Laboratory data

When CdP2 (tetragonal, P41212, Z = 8) is measured, the cell volume V is 549 Å³.
When C7H7N3OS (P-1, Z = 2, 100 K, diffraction) is measured, the cell volume V is 394 Å³.
When HfI3 (β-TiCl3 type, P63/mcm, 8 atoms per cell, X-ray diffraction) is measured, the cell volume V is 301 Å³.
When Cd3As2 (α'', tetragonal, P42/nmc, Z = 8, 750 K) is measured, the cell volume V is 1030 Å³.
Researchers measured Fe3Se4 (C2/m, Z = 2, diffraction) and found that its cell volume V is 248 Å³.
Researchers measured C4H9O2N3 (Pna21, 72 atoms per cell, 298 K, diffraction) and found that its cell volume V is 608 Å³.
When ThH6C2NF5 (P21/c, 60 atoms per cell, 150 K, diffraction) is measured, the cell volume V is 560 Å³.
When Na3HoSi2O7 (P63/m, 78 atoms per cell, 294 K, diffraction) is measured, the cell volume V is 1060 Å³.
Researchers measured C5H7 (P21/c, Z = 4, 220 K, diffraction) and found that its cell volume V is 450 Å³.
When Ti2Ga (B8_2, P63/mmc, 6 atoms per cell) is measured, the cell volume V is 97 Å³.
When CsEr6CI12 (R-3, hexagonal axes, 60 atoms per cell, diffraction) is measured, the cell volume V is 2210 Å³.
When C6H6NTe (P-1, 28 atoms per cell, 93 K, diffraction) is measured, the cell volume V is 326 Å³.
When Hf2Te2P (R-3m, hexagonal axes, 15 atoms per cell, powder X-ray diffraction) is measured, the cell volume V is 363 Å³.
Researchers measured Dy2S3 (Pnma, 20 atoms per cell, X-ray diffraction) and found that its cell volume V is 429 Å³.
Researchers measured Mn2H8S3N2O12 (P213, Z = 4, 295 K, diffraction) and found that its cell volume V is 1060 Å³.
When CoSn(BO3)2 (R-3, hexagonal axes, Z = 3, 300 K, powder X-ray diffraction) is measured, the cell volume V is 288 Å³.
Researchers measured Si (Ia-3, 16 atoms per cell, powder) and found that its cell volume V is 292 Å³.
When HfSiO4 (hafnon, I41/amd, 24 atoms per cell) is measured, the cell volume V is 257 Å³.
When Co2MnSn (L2_1 Heusler, Fm-3m, 16 atoms per cell) is measured, the cell volume V is 214 Å³.
Researchers measured AuSb2 (pyrite type (C2), Pa-3, Z = 4, X-ray diffraction) and found that its cell volume V is 295 Å³.
Researchers measured C13H6F4O4S (P212121, 112 atoms per cell, 120 K, diffraction) and found that its cell volume V is 1220 Å³.
Researchers measured KAs2HO6 (P21/c, Z = 4, 293 K, diffraction) and found that its cell volume V is 532 Å³.
When Mg2Si (β, cubic, Fm-3m, 12 atoms per cell, precipitate phase in Al-Mg-Si alloys) is measured, the cell volume V is 256 Å³.
Researchers measured Cr2O3 (R-3c, hexagonal axes, Z = 6) and found that its cell volume V is 288 Å³.
When FeIn2S4 (spinel, Fd-3m, 56 atoms per cell, 298 K) is measured, the cell volume V is 1190 Å³.
When PuB6 (Pm-3m, Z = 1, diffraction) is measured, the cell volume V is 71 Å³.
When NaAl11O17 (β-alumina, P63/mmc, Z = 2, composition Na2O·(8-11)Al2O3) is measured, the cell volume V is 610 Å³.
When CdO (NaCl structure, Fm-3m, Z = 4, 298 K) is measured, the cell volume V is 103 Å³.
When Ba2ZnSi2O7 (C2/c, Z = 4, 293 K, diffraction) is measured, the cell volume V is 711 Å³.
Researchers measured Ti5Sb3 (Pnma, 32 atoms per cell, diffraction) and found that its cell volume V is 608 Å³.
When TbNi2B2C (I4/mmm, Z = 2, single crystal, 295 K, single-crystal X-ray diffraction) is measured, the cell volume V is 132 Å³.
Researchers measured Nd2Zn5Pb (Cmcm, Z = 4, 200 K, diffraction) and found that its cell volume V is 676 Å³.